Computed values

At the r²SCAN level, LaYCu$_2$GeSi (P3m1) shows an EFG V$_{zz}$ (Ge) of 0.07 ×10²¹ V/m², a η$_Q$(Ge) of 0.00, an abs(C$_Q$) for Ge of 0.339 MHz, a maximum germanium nuclear quadrupole resonance (NQR) frequency of 0.057 MHz, an EFG V$_{zz}$ (Si) of -0.30 ×10²¹ V/m² and a η$_Q$(Si) of 0.00.
At the r2SCAN+rVV10 level, La3SeS2 (Immm) shows an EFG V$_{zz}$ (Se) of -1.78 ×10²¹ V/m², a η$_Q$(Se) of 0.33, an EFG V$_{zz}$ (S) of 0.49 ×10²¹ V/m², a η$_Q$(S) of 0.14, an abs(C$_Q$) for S of 0.821 MHz and a maximum sulfur nuclear quadrupole resonance (NQR) frequency of 0.412 MHz.
At the r²SCAN level, Y$_5$GaAl$_4$ (P4/mmm) shows an EFG V$_{zz}$ (Ga) of 0.23 ×10²¹ V/m², a η$_Q$(Ga) of 0.00, an abs(C$_Q$) for Ga of 0.950 MHz and a maximum gallium nuclear quadrupole resonance (NQR) frequency of 0.475 MHz.
At the r²SCAN level, SrCaMg$_2$Au$_4$ (R$\bar{3}$m) shows an EFG V$_{zz}$ (Sr) of -4.31 ×10²¹ V/m², a η$_Q$(Sr) of 0.00, an abs(C$_Q$) for Sr of 31.8 MHz, a maximum strontium nuclear quadrupole resonance (NQR) frequency of 5.29 MHz, an EFG V$_{zz}$ (Ca) of -1.71 ×10²¹ V/m² and a η$_Q$(Ca) of 0.00.
At the r²SCAN level, Gd2CoAl4Ge2 (I4/mmm) shows an EFG V$_{zz}$ (Gd) of 4.02 ×10²¹ V/m², a η$_Q$(Gd) of 0.06, an abs(C$_Q$) for Gd of 123 MHz, a maximum gadolinium nuclear quadrupole resonance (NQR) frequency of 61.7 MHz, an EFG V$_{zz}$ (Co) of 1.90 ×10²¹ V/m² and a η$_Q$(Co) of 0.01.
At the r²SCAN level, YAu$_2$In$_3$ (Pmc2$_1$) shows an EFG V$_{zz}$ (Y) of 3.99 ×10²¹ V/m² and a η$_Q$(Y) of 0.37.
According to r²SCAN, Nb3Mn2Fe (P4/mmm) has an EFG V$_{zz}$ (Mn) of -0.37 ×10²¹ V/m², a η$_Q$(Mn) of 0.00, an abs(C$_Q$) for Mn of 2.96 MHz, a maximum manganese nuclear quadrupole resonance (NQR) frequency of 0.888 MHz, an EFG V$_{zz}$ (Fe) of -0.98 ×10²¹ V/m² and a η$_Q$(Fe) of 0.00.
At the r²SCAN level, LuB$_2$C$_2$ (P4/mbm) shows an EFG V$_{zz}$ (Lu) of 6.01 ×10²¹ V/m², a η$_Q$(Lu) of 0.00, an abs(C$_Q$) for Lu of 507 MHz, a maximum lutetium nuclear quadrupole resonance (NQR) frequency of 109 MHz, an EFG V$_{zz}$ (B) of 1.37 ×10²¹ V/m² and a η$_Q$(B) of 0.27.
At the r2SCAN+rVV10 level, NaTl$_2$InCl$_4$ (P2/m) shows an EFG V$_{zz}$ (Na) of 0.182 ×10²¹ V/m², a η$_Q$(Na) of 0.53, an abs(C$_Q$) for Na of 0.458 MHz, a maximum sodium nuclear quadrupole resonance (NQR) frequency of 0.239 MHz, an EFG V$_{zz}$ (In) of -1.65 ×10²¹ V/m² and a η$_Q$(In) of 0.62.
At the r²SCAN level, Zr3SnO8 (P-43m) shows an EFG V$_{zz}$ (Zr) of -8.95 ×10²¹ V/m², a η$_Q$(Zr) of 0.00, an abs(C$_Q$) for Zr of 38.1 MHz, a maximum zirconium nuclear quadrupole resonance (NQR) frequency of 11.4 MHz and an EFG V$_{zz}$ (Sn) of 0.00 ×10²¹ V/m².
At the r²SCAN level, La$_2$IrAuGa (P2$_1$/m) shows an EFG V$_{zz}$ (Ga) of -9.13 ×10²¹ V/m², a η$_Q$(Ga) of 0.34, an abs(C$_Q$) for Ga of 37.7 MHz and a maximum gallium nuclear quadrupole resonance (NQR) frequency of 19.2 MHz.
At the r2SCAN+rVV10 level, TlThCl$_5$ (Immm) shows an EFG V$_{zz}$ (Tl) of 8.29 ×10²¹ V/m², a η$_Q$(Tl) of 0.32, an EFG V$_{zz}$ (Th) of 33.1 ×10²¹ V/m², a η$_Q$(Th) of 0.16, an abs(C$_Q$) for Th of 2487 MHz and a maximum thorium nuclear quadrupole resonance (NQR) frequency of 742 MHz.
According to r²SCAN, Sr$_2$PdPt$_3$Zn$_4$ (P$\bar{4}$m2) has an EFG V$_{zz}$ (Sr) of -0.98 ×10²¹ V/m², a η$_Q$(Sr) of 0.44, an abs(C$_Q$) for Sr of 7.24 MHz, a maximum strontium nuclear quadrupole resonance (NQR) frequency of 1.19 MHz, an EFG V$_{zz}$ (Pd) of 9.46 ×10²¹ V/m² and a η$_Q$(Pd) of 0.00.
At the r²SCAN level, Hf$_2$RhIn (P4/mmm) shows an EFG V$_{zz}$ (In) of -12.6 ×10²¹ V/m², a η$_Q$(In) of 0.00, an abs(C$_Q$) for In of 235 MHz and a maximum indium nuclear quadrupole resonance (NQR) frequency of 39.1 MHz.
Experiment gives SrZrO3 (Pnma) a field gradient asymmetry of 0.62 (for Sr, by nuclear magnetic resonance) and a quadrupole coupling of 31.2 MHz (for Sr, for ⁸⁷Sr, by nuclear magnetic resonance). According to r²SCAN, tetragonal SrZrO$_3$ has an EFG V$_{zz}$ (Sr) of -7.37 ×10²¹ V/m², a η$_Q$(Sr) of 0.00, an abs(C$_Q$) for Sr of 54.4 MHz, a maximum strontium nuclear quadrupole resonance (NQR) frequency of 9.06 MHz, an EFG V$_{zz}$ (Zr) of -0.099 ×10²¹ V/m² and a η$_Q$(Zr) of 0.00.
According to r²SCAN, La$_2$CuAg$_3$Sn$_4$ (P$\bar{4}$m2) has an EFG V$_{zz}$ (La) of 5.07 ×10²¹ V/m², a η$_Q$(La) of 0.03, an abs(C$_Q$) for La of 25.3 MHz, a maximum lanthanum nuclear quadrupole resonance (NQR) frequency of 5.41 MHz, an EFG V$_{zz}$ (Cu) of -1.15 ×10²¹ V/m² and a η$_Q$(Cu) of 0.00.
At the r2SCAN+U+rVV10 level, FeAlBr$_6$ (Cm) shows an EFG V$_{zz}$ (Fe) of 8.93 ×10²¹ V/m², a η$_Q$(Fe) of 0.93, an EFG V$_{zz}$ (Al) of -2.94 ×10²¹ V/m², a η$_Q$(Al) of 0.82, an abs(C$_Q$) for Al of 10.4 MHz and a maximum aluminum nuclear quadrupole resonance (NQR) frequency of 2.84 MHz.
According to r2SCAN+rVV10, Cu$_2$CdSnTe$_3$Se (Cm) has an EFG V$_{zz}$ (Cu) of -0.88 ×10²¹ V/m², a η$_Q$(Cu) of 0.35, an abs(C$_Q$) for Cu of 4.68 MHz, a maximum copper nuclear quadrupole resonance (NQR) frequency of 2.39 MHz, an EFG V$_{zz}$ (Cd) of -0.71 ×10²¹ V/m² and a η$_Q$(Cd) of 0.12.
According to r²SCAN, YScAl3Si2 (Cm) has an EFG V$_{zz}$ (Y) of -3.15 ×10²¹ V/m², a η$_Q$(Y) of 0.69, an EFG V$_{zz}$ (Sc) of -1.14 ×10²¹ V/m², a η$_Q$(Sc) of 0.16, an abs(C$_Q$) for Sc of 6.07 MHz and a maximum scandium nuclear quadrupole resonance (NQR) frequency of 1.30 MHz.
At the r²SCAN level, RaZrSi$_3$O$_9$ (P$\bar{6}$c2) shows an EFG V$_{zz}$ (Ra) of 33.2 ×10²¹ V/m², a η$_Q$(Ra) of 0.00, an EFG V$_{zz}$ (Zr) of -0.52 ×10²¹ V/m², a η$_Q$(Zr) of 0.00, an abs(C$_Q$) for Zr of 2.22 MHz and a maximum zirconium nuclear quadrupole resonance (NQR) frequency of 0.666 MHz.
According to r²SCAN, Mg2Sb (P4/nmm) has an EFG V$_{zz}$ (Sb) of -0.71 ×10²¹ V/m², a η$_Q$(Sb) of 0.00, an abs(C$_Q$) for Sb of 9.31 MHz and a maximum antimony nuclear quadrupole resonance (NQR) frequency of 2.79 MHz.
According to r²SCAN, Ti$_2$InN (R$\bar{3}$m) has an EFG V$_{zz}$ (Ti) of 1.18 ×10²¹ V/m², a η$_Q$(Ti) of 0.00, an abs(C$_Q$) for Ti of 7.02 MHz, a maximum titanium nuclear quadrupole resonance (NQR) frequency of 1.50 MHz, an EFG V$_{zz}$ (In) of -24.1 ×10²¹ V/m² and a η$_Q$(In) of 0.00.
At the r2SCAN+rVV10 level, K$_5$AgBr$_6$ (C2/m) shows an EFG V$_{zz}$ (Ag) of -1.16 ×10²¹ V/m² and a η$_Q$(Ag) of 0.11.
At the r2SCAN+rVV10 level, Hg4Te3S (R3m) shows an EFG V$_{zz}$ (S) of -3.18 ×10²¹ V/m², a η$_Q$(S) of 0.00, an abs(C$_Q$) for S of 5.34 MHz and a maximum sulfur nuclear quadrupole resonance (NQR) frequency of 2.67 MHz.
According to r2SCAN+rVV10, Tl$_2$TeBr$_2$Cl$_4$ (I4/m) has an EFG V$_{zz}$ (Tl) of -1.46 ×10²¹ V/m², a η$_Q$(Tl) of 0.00, an EFG V$_{zz}$ (Te) of -7.02 ×10²¹ V/m², a η$_Q$(Te) of 0.00, an EFG V$_{zz}$ (Br) of 31.1 ×10²¹ V/m² and a η$_Q$(Br) of 0.00.
At the r²SCAN level, BaNiSn$_2$ (R$\bar{3}$m) shows an EFG V$_{zz}$ (Ba) of -0.17 ×10²¹ V/m², a η$_Q$(Ba) of 0.00, an abs(C$_Q$) for Ba of 0.975 MHz, a maximum barium nuclear quadrupole resonance (NQR) frequency of 0.488 MHz, an EFG V$_{zz}$ (Ni) of -1.68 ×10²¹ V/m² and a η$_Q$(Ni) of 0.00.
According to r²SCAN, BaPd (P6$_3$/mmc) has an EFG V$_{zz}$ (Ba) of 10.1 ×10²¹ V/m², a η$_Q$(Ba) of 0.00, an abs(C$_Q$) for Ba of 57.8 MHz, a maximum barium nuclear quadrupole resonance (NQR) frequency of 28.9 MHz, an EFG V$_{zz}$ (Pd) of -15.4 ×10²¹ V/m² and a η$_Q$(Pd) of 0.00.
According to r²SCAN, Hg$_3$Tl (Pm$\bar{3}$m) has an EFG V$_{zz}$ (Tl) of 0.00 ×10²¹ V/m².
According to r2SCAN+rVV10, Li4I3Br (Pmn21) has an EFG V$_{zz}$ (Br) of -0.47 ×10²¹ V/m², a η$_Q$(Br) of 0.93, an abs(C$_Q$) for Br of 3.53 MHz and a maximum bromine nuclear quadrupole resonance (NQR) frequency of 2.01 MHz.
According to r2SCAN+rVV10, C6H4ClNO3 (P21/c) has an EFG V$_{zz}$ (N) of -3.48 ×10²¹ V/m², a η$_Q$(N) of 0.84, an abs(C$_Q$) for N of 1.72 MHz, a maximum nitrogen nuclear quadrupole resonance (NQR) frequency of 1.65 MHz, an EFG V$_{zz}$ (Cl) of 36.4 ×10²¹ V/m² and a η$_Q$(Cl) of 0.14.
At the r2SCAN+rVV10 level, GdTlPo$_2$ (R$\bar{3}$m) shows an EFG V$_{zz}$ (Po) of 8.71 ×10²¹ V/m² and a η$_Q$(Po) of 0.01.
According to r²SCAN, Ca$_2$Pt$_4$AuGe$_3$ (P$\bar{4}$m2) has an EFG V$_{zz}$ (Ca) of 1.60 ×10²¹ V/m², a η$_Q$(Ca) of 0.05, an abs(C$_Q$) for Ca of 1.58 MHz and a maximum calcium nuclear quadrupole resonance (NQR) frequency of 0.338 MHz.